r²SCAN+U gives cubic ZrV2O7 (Pa-3) a shear modulus of 32 GPa and a Young's modulus of 84 GPa. M05 predicts that ceria (CeO2) (Fm-3m) (+0.75% strain applied along the [001] axis) has a theoretical smallest direct gap of 4.524 eV. When unstrained CeO2 (fluorite, Fm-3m) is measured, the smallest direct gap is 3.37 eV (powder, diffuse reflectance). r²SCAN gives K2Pd(SCN)4 (P21/c) a r2SCAN gap without the coupling of 1.87 eV. r²SCAN predicts that intermetallic TiRhAuZn (P4mm) has a bulk modulus of 160 GPa.